In experiments on Ag (Fm-3m), the linear thermal expansion coefficient is 19.1 10⁻⁶/K (99.95 wt% min purity), the Grüneisen parameter is 2.4 (fcc, 298 K, from expansion, compressibility and heat capacity), the heat capacity is 25.9 J/(mol K) (average value) and the standard entropy is 42.55 J/(mol K) (native silver, 298 K). We ran PBEsol on Ag (Fm-3m) and found that its mean linear thermal expansion coefficient at 300 K is 16.48 10⁻⁶/K, its mean Grüneisen parameter at 300 K is 2.449, its heat capacity at constant pressure at 300 K is 25.30 J/(mol K) and its entropy at 298.15 K is 41.20 J/(mol K). We ran r2SCAN, harmonic, at constant volume on double perovskite LiLa₂SbO₆ (element: Sb) and found that its harmonic heat capacity at 298 K by r2SCAN is 199 J/(mol K). When Tl2Bi2TeSe3 (Cm) is calculated with PET-OMAD-S (machine-learned potential), the mean linear thermal expansion coefficient at 300 K is 22.30 10⁻⁶/K, the mean Grüneisen parameter at 300 K is 1.722, the heat capacity at constant pressure at 300 K is 203.60 J/(mol K) and the entropy at 298.15 K is 421.92 J/(mol K). As measured, Pt (Fm-3m) has a linear thermal expansion coefficient of 8.8 10⁻⁶/K (fcc, 298 K), a Grüneisen parameter of 2.54 (fcc), a heat capacity of 25.6 J/(mol K) (historical 1819 measurement) and a standard entropy of 9.95 cal/(mol K) (Ag type (fcc), 298 K). We ran PBEsol on platinum (Pt) and found that its mean linear thermal expansion coefficient at 300 K is 8.242 10⁻⁶/K, its mean Grüneisen parameter at 300 K is 2.567, its heat capacity at constant pressure at 300 K is 25.78 J/(mol K) and its entropy at 298.15 K is 40.66 J/(mol K). In experiments on VB2 (P6/mmm), the linear thermal expansion coefficient is 7.6 10⁻⁶/K, the linear thermal expansion coefficient is 4.7 10⁻⁶/K (in the basal plane, 300 K, high-temperature X-ray powder diffraction), the linear thermal expansion coefficient is 7.6 10⁻⁶/K (300 to 1300 K) and the heat capacity is 46.98 J/(mol K) (298 K). We ran PBEsol on hexagonal vanadium diboride (VB2) and found that its lowest optical phonon at the zone centre (negative if imaginary) is 486.7 cm⁻¹, its mean linear thermal expansion coefficient at 300 K is 5.379 10⁻⁶/K, its thermal expansion coefficient across the c axis at 300 K is 3.429 10⁻⁶/K, its thermal expansion coefficient along the c axis at 300 K is 9.278 10⁻⁶/K, its mean Grüneisen parameter at 300 K is 1.466 and its heat capacity at constant pressure at 300 K is 45.57 J/(mol K). When NiRhO₄ (P2/m, monoclinic) (double counting: following, kelvin: 600) is calculated with PBEsol+DMFT at 600 K, the magnetic ions' share of the states at the poorer edge of the gap by DMFT, taken as 0 if there is no gap or a wide band sets it is 0.0 % and the electronic heat capacity coefficient by DMFT is 21.0 mJ/(mol K²). We ran a learned potential, harmonic, at constant volume, on a structure that the potential relaxed and DFT didn't on Mo₂Tc₃Ag₃Zn₄ (P4/mmm, tetragonal) and found that its harmonic heat capacity at 298 K by a learned potential is 284 J/(mol K). Measurements on ZnSe (F-43m) find a linear thermal expansion coefficient of 7.57 10⁻⁶/K (polycrystal, 293 to 443 K) and a Grüneisen parameter of 0.75 (high-temperature value, thermal expansion). Measurements on ZnSe (sphalerite, F-43m) find a linear thermal expansion coefficient of 7.2 10⁻⁶/K and a heat capacity of 49 J/(mol K). Measurements on ZnSe (zinc blende, F-43m) find a linear thermal expansion coefficient of 7.4 10⁻⁶/K. When wurtzite ZnSe (P63mc) is calculated with PBEsol, the lowest optical phonon at the zone centre (negative if imaginary) is 53.27 cm⁻¹, the mean linear thermal expansion coefficient at 300 K is 7.143 10⁻⁶/K, the thermal expansion coefficient across the c axis at 300 K is 7.374 10⁻⁶/K, the thermal expansion coefficient along the c axis at 300 K is 6.680 10⁻⁶/K, the mean Grüneisen parameter at 300 K is 0.794 and the heat capacity at constant pressure at 300 K is 47.54 J/(mol K).